Calculated properties

Q: What does HSE03 give for the neutral point defect Bi<sub>Sb</sub> (site 1 of 3) in a sheet of BiSb<sub>3</sub>Se<sub>6</sub> (20-atom cell)?
A: The calculated largest E<sub>g</sub> near the Fermi energy is 0.974 eV and the calculated highest occupied to lowest unoccupied eigenvalue gap is 0.974 eV.

Task: estimate the LAK result for the neutral point defect Li<sub>i</sub> in monoclinic GeHf<sub>2</sub>O<sub>8</sub>Zr [P2/m, monoclinic] (24-atom cell).
Answer: calculated largest E<sub>g</sub> near the Fermi energy 3.214 eV and calculated highest occupied to lowest unoccupied eigenvalue gap 0.000 eV

Q: What does PBE give for a neutral O interstitial in SiGe3N4O2 [P1] (30-atom cell)?
A: The calculated largest E<sub>g</sub> near the Fermi energy is 3.218 eV and the calculated highest occupied to lowest unoccupied eigenvalue gap is 3.218 eV.

Q: What does PBE+D3(BJ) give for a Bi atom occupying a S lattice site (BiS) in Mo2SSeTe2 [P3m1, no. 156] (1 in 4)?
A: The calculated largest E<sub>g</sub> near the Fermi energy is 0.287 eV and the calculated highest occupied to lowest unoccupied eigenvalue gap is 0.000 eV.

Task: estimate the PBE result for the point defect Al<sub>Ge</sub> (site 1 of 2) in monoclinic Ge<sub>3</sub>N<sub>8</sub>Sn<sub>3</sub> [C2, monoclinic] (1 in 6).
Answer: calculated largest E<sub>g</sub> near the Fermi energy 0.376 eV and calculated highest occupied to lowest unoccupied eigenvalue gap 0.000 eV

Q: What does PBE0 give for the point defect Ge<sub>Ti</sub> in cubic titanium dioxide (TiO<sub>2</sub>) [Fd-3m, cubic] (1 in 8)?
A: The calculated largest E<sub>g</sub> near the Fermi energy is 5.715 eV and the calculated highest occupied to lowest unoccupied eigenvalue gap is 5.715 eV.
In experiments on undoped TiO2 (phase not stated), the band gap is 3.01 eV.

Task: estimate the PBE0@PBE result for the neutral point defect O<sub>i</sub> in orthorhombic IGZO (InGaZnO<sub>4</sub>) [Imma, orthorhombic] (28-atom cell).
Answer: calculated largest E<sub>g</sub> near the Fermi energy 3.779 eV and calculated highest occupied to lowest unoccupied eigenvalue gap 3.779 eV
When undoped InGaZnO4 (R-3m) is measured, the band gap is 3.27 eV (powder, optical gap).

Q: What does PBE give for Ta substituting for Nb in NbVO5 [Cm] (1 in 4)?
A: The calculated largest E<sub>g</sub> near the Fermi energy is 1.745 eV and the calculated highest occupied to lowest unoccupied eigenvalue gap is 1.745 eV.

Q: What does MS2 give for the neutral point defect Ge<sub>Hf</sub> in orthorhombic hafnium germanate (HfGeO<sub>4</sub>) [Cmmm, orthorhombic] (24-atom cell)?
A: The calculated largest E<sub>g</sub> near the Fermi energy is 1.634 eV and the calculated highest occupied to lowest unoccupied eigenvalue gap is 1.634 eV.

Task: estimate the PBEsol result for rhombohedral HgS<sub>2</sub>Zn [R3m, rhombohedral].
Answer: calculated largest E<sub>g</sub> near the Fermi energy 0.354 eV and calculated highest occupied to lowest unoccupied eigenvalue gap 0.354 eV

Q: What does PBE give for the point defect F<sub>O</sub> (site 2 of 4) in monoclinic MgO<sub>8</sub>W<sub>2</sub>Zn [P2, monoclinic] (1 in 16)?
A: The calculated largest E<sub>g</sub> near the Fermi energy is 3.133 eV and the calculated highest occupied to lowest unoccupied eigenvalue gap is 0.000 eV.

Q: What does PBE0 give for Al4Se3S [P3m1]?
A: The calculated largest E<sub>g</sub> near the Fermi energy is 2.634 eV and the calculated highest occupied to lowest unoccupied eigenvalue gap is 2.634 eV.

Q: What does HSE03 give for the point defect Co<sub>Al</sub> in rhombohedral Al<sub>3</sub>GaMg<sub>2</sub>O<sub>8</sub> [R-3m, rhombohedral] (1 in 6)?
A: The calculated largest E<sub>g</sub> near the Fermi energy is 4.401 eV and the calculated highest occupied to lowest unoccupied eigenvalue gap is 4.401 eV.

Q: What does HSE06 give for the neutral point defect V<sub>N</sub> (next to 3 Sc and 3 Y) in trigonal AlN<sub>3</sub>ScY [P3m1, trigonal] (24-atom cell) (remark: doubtful)?
A: The calculated largest E<sub>g</sub> near the Fermi energy is 0.589 eV, the total spin magnetic moment of the cell is 0.011 μB and the largest atomic spin magnetic moment is 0.005 μB.

Task: estimate the HSE06 result for the point defect Pb<sub>Bi</sub> in rhombohedral bismuth ferrite [R3c, rhombohedral] (1 in 6).
Answer: calculated largest E<sub>g</sub> near the Fermi energy 2.804 eV, calculated highest occupied to lowest unoccupied eigenvalue gap 0.306 eV, total spin magnetic moment of the cell 1 μB and largest atomic spin magnetic moment 4.108 μB

Q: What does PBE0 give for the point defect N<sub>O</sub> (next to 2 Ti) in orthorhombic hafnium titanate (HfTiO<sub>4</sub>) [Pmc2<sub>1</sub>, orthorhombic] (12.5% N) (remark: doubtful)?
A: The calculated largest E<sub>g</sub> near the Fermi energy is 2.332 eV and the calculated highest occupied to lowest unoccupied eigenvalue gap is 2.332 eV.
As measured, HfTiO4 (orthorhombic, Pbcn) has an optical gap of 3.42 eV (film, annealed, indirect allowed transition, XPS Hf:Ti 0.38:0.62, optical absorption).

Q: What does AM05 give for the point defect Zr<sub>Hf</sub> in cubic GeHf<sub>3</sub>O<sub>8</sub> [P-43m, cubic] (1 in 6)?
A: The calculated largest E<sub>g</sub> near the Fermi energy is 3.881 eV and the calculated highest occupied to lowest unoccupied eigenvalue gap is 3.881 eV.

Task: estimate the PBE result for the neutral point defect Al<sub>i</sub> in trigonal AlGaN<sub>2</sub> [P3m1, trigonal] (36-atom cell).
Answer: calculated largest E<sub>g</sub> near the Fermi energy 1.381 eV and calculated highest occupied to lowest unoccupied eigenvalue gap 0.321 eV

Task: estimate the r²SCAN+rVV10 result for the point defect Hg<sub>Al</sub> in rhombohedral AlGaInO<sub>6</sub>Sc [R3, rhombohedral] (1 in 4).
Answer: calculated largest E<sub>g</sub> near the Fermi energy 2.662 eV and calculated highest occupied to lowest unoccupied eigenvalue gap 0.000 eV

Task: estimate the HSE06 result for a sheet of Ge<sub>2</sub>SSe.
Answer: calculated largest E<sub>g</sub> near the Fermi energy 1.859 eV and calculated highest occupied to lowest unoccupied eigenvalue gap 1.859 eV

Task: estimate the HSE06@PBE result for the neutral point defect V<sub>Se</sub> (site 1 of 3) in trigonal Ga<sub>4</sub>SSe<sub>3</sub> [P3m1, trigonal] (32-atom cell).
Answer: calculated largest E<sub>g</sub> near the Fermi energy 0.809 eV and calculated highest occupied to lowest unoccupied eigenvalue gap 0.809 eV

Task: estimate the r²SCAN+D3(BJ) result for matlockite-type ClFSr [P4/nmm, tetragonal].
Answer: calculated largest E<sub>g</sub> near the Fermi energy 6.498 eV and calculated highest occupied to lowest unoccupied eigenvalue gap 6.498 eV

Q: What does HSE06 give for triclinic AlMnO<sub>3</sub> [P-1, triclinic]?
A: The calculated largest E<sub>g</sub> near the Fermi energy is 3.468 eV, the calculated highest occupied to lowest unoccupied eigenvalue gap is 3.468 eV and the largest atomic spin magnetic moment is 3.261 μB.

Task: estimate the HSEsol result for the neutral point defect Ti<sub>i</sub> in tetragonal O<sub>8</sub>TiZr<sub>3</sub> [I-42m, tetragonal] (24-atom cell).
Answer: calculated largest E<sub>g</sub> near the Fermi energy 2.884 eV and calculated highest occupied to lowest unoccupied eigenvalue gap 0.972 eV